Simulation summary

In the lab, unstrained Bi2Se3 (R-3m) shows a volume of 28.38 Å³/atom (diffraction). PET-OMat-S+D3(BJ) (machine-learned potential) gives alpha-bismuth(III) selenide (uniaxial [11̄00] strain of +1.5%) a volume per atom of 28.5 Å3/atom.

r²SCAN+rVV10 with HSE06 band edges gives monolayer GeSe on a TiSe₂ electrode (remark: this method failed a lab check: a barrier's change between two contacts, against spectra) an n-type SBH of 1.76 eV and a p-type SBH of 0.112 eV.

HSE06 gives ScAl5B2N8 in P3m1 a calculated band gap of 3.45 eV.

r2SCAN predicts that WNiRhPt₃ in Cmcm, #63 has a tungsten electric field gradient (V_zz) of 8.94 ×10²¹ V/m², a nickel electric field gradient (V_zz) of -2.06 ×10²¹ V/m², an EFG asymmetry parameter η at the Ni site of 0.23, a magnitude of C_Q(Ni) of 8.05 MHz and a highest NQR transition frequency for Ni of 4.06 MHz.

r2SCAN predicts that the 193Ir Mössbauer spectrum of Zr₆IrCu₅ in Cmmm, #65 has an Ir isomer shift relative to Ir metal of 2.37 mm/s.

r²SCAN+rVV10 with HSE06 band edges predicts that a CuAl(112̄) [C2/m]/MoS₂(0001) [P6₃/mmc] Schottky contact (remark: this method failed a lab check: a barrier's change between two metals on one substrate) has an n-type SBH of 0.441 eV and a p-type SBH of 1.01 eV.

r2SCAN predicts that Sr₂Ag₄Ga₃Sn in P4̄m2, #115 has a bare Drude plasma energy of 4.97 eV, a minimum unscreened plasma energy over polarizations of 2.11 eV, an energy of the lowest plasmon mode of 11.36 eV, a quasi-static Q_LSPR (−ε_1/ε_2) at 633 nm of 1.1, an opaque-surface solar absorptance α_sol of 29 % and a visible light transmission (VLT) through a 10 nm film of 35 %.

r²SCAN + SOC predicts that Ra₄CeMn₃O₁₂ in R3̄m, #166 has a magnetocrystalline anisotropy constant of -0.14 MJ/m³ and a magnetic anisotropy energy (MAE) of -0.088 meV per magnetic atom.

PET-OMat-S (machine-learned potential) predicts that OsAsSe in P21/c has a volume per atom of 18.2 Å3/atom.

HSE06 predicts that CsTlIn2I4 in P2/m (+0.5% uniaxial strain along [010]) has a calculated band gap of 2.66 eV.

r2SCAN predicts that Pt₂Ag₁₃ in P1̄, #2 has a volume per atom of 16.9 Å3/atom.

PBEsol predicts that Hf₂Ni₃Cu₄ in C2/m, #12 has a θ_D from elastic constants of 387.6 K.

r2SCAN gives Sc₂CoAl₈ in P4/mmm, #123 an electron-phonon resistivity at 300 K of 12.2 uOhm cm.

r2SCAN predicts that Cu3Ti2Nb2O12 in C2/m has an electron effective mass m* of 1.60 m₀.

r2SCAN predicts that PdVO₄ in I4₁md, #109 (remark: without LO-TO splitting) has a highest-frequency Γ mode without LO–TO splitting of 718 cm⁻¹.

r2SCAN predicts that Ti₄Mn₂Ir₄NiPtAl₄ in I4̄2m, #121 has a formation enthalpy of -0.88 eV atom⁻¹.

HSE06 gives rosiaite-type strontium metaantimonate a calculated smallest valence-to-conduction band separation at the same k-point of 5.13 eV and a density of 5.43 g/cm^3.

r2SCAN gives Sn4SSeTe2 in Pm (on the lattice of Ge4SSeTe2) a calculated band gap of 0.00 eV.

r2SCAN predicts that the (110) surface of SrCa2Al in P4/mmm (10.7 Å film) has an E_surf of 0.50 J/m².

r²SCAN+rVV10 predicts that C₁₈H₁₇BrN₂O₂ in P2₁, #4 has a volume per atom of 9.3 Å3/atom.

When AlBO3 (R-3c) is measured, the bulk modulus is 207.2 GPa (synchrotron powder XRD in a diamond anvil cell at room temperature). r2SCAN predicts that calcite-type aluminum orthoborate has a shear modulus of elasticity of 153 GPa, a Young modulus of 375 GPa, a transverse contraction ratio of 0.22, a density of 3.60 g/cm^3, a bulk modulus (K) of 221 GPa and a universal elastic anisotropy (A_U) of 0.45.

HISS predicts that InGa₂Al₃As₄Sb₂ in Cm, #8 (uniaxially strained by +3% along [100], zero transverse strain) has a calculated minimum direct energy gap of 1.018 eV, a strain energy of 9.022 meV atom⁻¹ and a σ (uniaxial, tension positive) of 3.707 GPa.

r2SCAN gives holmium monosilicate in P2₁/c, #14 an rms displacement of O along the a axis at 298 K of 0.082 angstrom, an RMS atomic displacement (O, b axis, 298 K) of 0.079 angstrom and a r.m.s. amplitude of thermal vibration of O along the c-axis at T = 298 K of 0.083 angstrom.

BEEF-vdW predicts that a free-standing 2D crystal of VSnSSe₃ in Pm, #6 (1L) has a cleavage energy of 0.21 J/m².

r2SCAN predicts that D022-scandium trialuminide has a bare Drude plasma energy of 6.20 eV, a minimum unscreened plasma energy over polarizations of 5.84 eV, an energy of the lowest plasmon mode of 15.42 eV, an opaque-surface solar absorptance α_sol of 39 %, a visible light transmission (VLT) through a 10 nm film of 20 % and a hyperbolic bandwidth of 0.00 eV.

Experimentally, NaBeSb (P63/mmc) has a volume of 23.10 Å³/atom (diffraction). HSE06 gives NaBeSb in P-6m2 a volume per atom of 23.7 Å3/atom.

r2SCAN gives Nb8Pd in Fmmm a unit-cell edge length a of 4.624 angstrom, a b of 9.907 angstrom, a lattice parameter c of 13.85 angstrom, a density of 8.897 g/cm^3, an average nearest-neighbor distance ⟨d_NN⟩ of 2.816 angstrom and a shortest interatomic distance d_min of 2.799 angstrom.

vdW-DF-C09 predicts that Ti₃S₃Se₂Te in R3, #146 has a volume per atom of 20.8 Å3/atom.

r²SCAN+rVV10 gives Ti₅Si₄(001) [P4₁2₁2] on top of BPO₄(100) [I4̄] a shortest nearest-neighbour distance across the interface of 1.98 angstrom and an interface dipole of -1.93 eV.

r²SCAN+U predicts that Ra₂Cu₃O₄Br₂ in I4/mmm, #139 has a valence band edge splitting ΔE_v between spin channels of 0.97 eV and a width of the fully spin-polarized energy window above the CBM of 0.02 eV.

r²SCAN+rVV10 predicts that Ca₂AlF₇ in Pnma, #62 has a density of 3.16 g/cm^3, an E_hull (compound itself excluded from the hull) of 5 meV atom⁻¹ and a cohesive energy (E_coh) of 5.57 eV atom⁻¹.

PBEsol gives Ca₄V₃O₁₀ in I4/mmm, #139 (remark: doubtful) a formation enthalpy of -2.88 eV atom⁻¹.